Simulation summary

ordered Ga0.5In0.5As (space group R-3m, rhombohedral)
functional: r2SCAN
lowest optical phonon at the zone centre (negative if imaginary): 67.30 cm⁻¹

zinc-blende BN, uniaxially strained by +1% along [001]
functional: r2SCAN+D3(BJ)
lowest optical phonon at the zone centre (negative if imaginary): 1039 cm⁻¹
mean electronic relative permittivity: 4.455
long-wavelength refractive index (mean over directions): 2.111
birefringence (extraordinary less ordinary index): 0.013
expt.: unstrained BN (F-43m): electronic permittivity 4.5; unstrained BN (hexagonal layered (hBN), P63/mmc): size of the birefringence 0.9 (single crystal, at 250 nm, optically negative, imaging spectroscopic ellipsometry); unstrained BN (zincblende, F-43m): refractive index 2.117 (nominally at 540-590 nm)

PtAg4Sn (space group C2/m, monoclinic)
functional: PET-OMat-S (machine-learned potential)
lowest optical phonon at the zone centre (negative if imaginary): 56.80 cm⁻¹

Hg5SSeTe3 (space group R3m), -2% uniaxial strain along [0001]
functional: Stillinger-Weber (force field)
lowest optical phonon at the zone centre (negative if imaginary): 22.70 cm⁻¹

LaYP2 (space group P4/mmm)
functional: PET-MAD-S 1.6 (machine-learned potential)
lowest optical phonon at the zone centre (negative if imaginary): 101.0 cm⁻¹

Rh2In3 (space group P-3m1, trigonal), uniaxially strained by -1.6% along [0001]
functional: PBEsol
lowest optical phonon at the zone centre (negative if imaginary): 103.7 cm⁻¹

CdPbTeO6 (space group P312, trigonal)
functional: PBEsol
lowest optical phonon at the zone centre (negative if imaginary): 66.80 cm⁻¹

Zn4SSeTe2 (space group Cm), +3% uniaxial strain along [010]
functional: r2SCAN
lowest optical phonon at the zone centre (negative if imaginary): 50.96 cm⁻¹

In2AlN2As (space group Cm, monoclinic)
functional: PET-MAD-S 1.6 (machine-learned potential)
lowest optical phonon at the zone centre (negative if imaginary): 82.34 cm⁻¹

VFeCoRh (space group Pmmm, orthorhombic)
functional: PBEsol
lowest optical phonon at the zone centre (negative if imaginary): 165.0 cm⁻¹

La3RhIn3Sn2 (space group P-62m, hexagonal)
functional: PBEsol
lowest optical phonon at the zone centre (negative if imaginary): 82.76 cm⁻¹

HfZrZnAg (space group P4mm, tetragonal)
functional: PBEsol
lowest optical phonon at the zone centre (negative if imaginary): 108.6 cm⁻¹
resistivity from phonons at 300 K (in the basal plane): 23.52 μΩ cm
resistivity from phonons at 300 K (along c): 38.04 μΩ cm
electron-phonon coupling constant λ: 0.323
electrons' mean free path at 300 K: 6.897 nm

Sr2MgPbTe4 (space group P2/m, monoclinic)
functional: PET-OMAD-S (machine-learned potential)
lowest optical phonon at the zone centre (negative if imaginary): 37.86 cm⁻¹

Ru2CuAl3 (space group Cmmm), at 2.5 GPa
functional: r2SCAN
lowest optical phonon at the zone centre (negative if imaginary): 143.3 cm⁻¹

La2PdCu (space group Fm-3m, cubic)
functional: HSE06
lowest optical phonon at the zone centre (negative if imaginary): 41.74 cm⁻¹

antiperovskite Mn3ZnN (space group Pm-3m, cubic)
functional: HSE06
lowest optical phonon at the zone centre (negative if imaginary): 148.5 cm⁻¹